Computed values

GGA-PBEsol gives CoPtPd2 [I-4m2] a density of states within about 0.2 eV of the Fermi level of 1.159 states/eV per atom, a mean Fermi velocity of 3.040 10⁵ m/s, a spin polarisation near the Fermi level of -43.29 %, a shear modulus (Hill average) of 91.44 GPa, a Young's modulus (Hill average) of 241.8 GPa and an elastic constant C11 of 299.9 GPa.
In the lab, VAl3 (I4/mmm) shows a formation enthalpy of -111 kJ/mol (at 298 K, by calorimetry). r²SCAN+D4 gives D022 VAl3 a formation energy of -0.3 eV/atom.
r²SCAN and r²SCAN+rVV10 gives Ge(BF4)2 [C2] a largest Pockels coefficient of 10.7 pm/V, a largest n3r of 35.1 pm/V and a largest n3r over the permittivity along the field of 2.94 pm/V.
r²SCAN+rVV10 predicts that SrCuCrTe3 [Cmcm] has a mean Bader charge (Sr) of 1.47 e, a mean Bader charge (Cu) of 0.15 e, a mean Bader charge (Cr) of 1.04 e and a mean Bader charge (Te) of -0.89 e.
r²SCAN predicts that Ca13Pr2 [P-1] (remark: 4f moments left out) has a magnetic moment of 0.0 μB/atom.
r²SCAN+U gives RaGdFe2O5 [P4/mmm] a field gradient Vzz (Fe) of -1.08 ×10²¹ V/m² and a field gradient's asymmetry (Fe) of 0.30.
DD-RSH-CAM predicts that antisite germanium on the sulfur sublattice (Ge_S) in olivine-type Mg2GeS4 (on the 8d position, fractional coordinates 0.17, 0.52, 0.25) (remark: further charges may be stable) has a transition level above valence band (+1/0) of 2.34 eV, a transition level below conduction band (+1/0) of 1.92 eV, a transition level above valence band (0/-1) of 2.93 eV, a transition level below conduction band (0/-1) of 1.33 eV, a transition level above valence band (-1/-2) of 3.79 eV and a transition level below conduction band (-1/-2) of 0.47 eV.
the RPA on parting layers (on PBEsol's orbitals, with r²SCAN+D4's spacing and relaxation) predicts that tetradymite (Bi2Te2S) has an exfoliation energy by the RPA of 18.2 meV/Å².
r²SCAN predicts that Gd2SiO5 [P2_1/c] has a mean linear thermal expansion (1000 K) of 9.9 ppm/K and a mean linear thermal expansion (1300 K) of 10.0 ppm/K.
r²SCAN gives Ba2ZnIn3Al4 [P-4m2] an interband ε2 (0.5 eV) of 53, an interband ε2 (0.75 eV) of 27, an interband ε2 (1 eV) of 19, an interband ε2 (1.25 eV) of 17, an interband ε2 (1.5 eV) of 21 and an interband ε2 (2 eV) of 30.
Stillinger-Weber (force field) gives Cd2SeS [P3m1] (SL with (m, n) = (2, 2)) a shear modulus (Hill average) of 35.93 GPa, a Young's modulus (Hill average) of 89.12 GPa, a Poisson's ratio (Hill average) of 0.240, a longitudinal speed of sound in a polycrystal of 4.447 km/s, a transverse speed of sound in a polycrystal of 2.600 km/s and an elastic Debye temperature of 288.9 K.
r²SCAN+rVV10 with HSE06 band edges gives tetragonal Cu2ZnGeSe4(001) on a cubic SrO(100) substrate a valence offset (film less substrate) of 0.79 eV and a conduction offset (film less substrate) of -3.19 eV.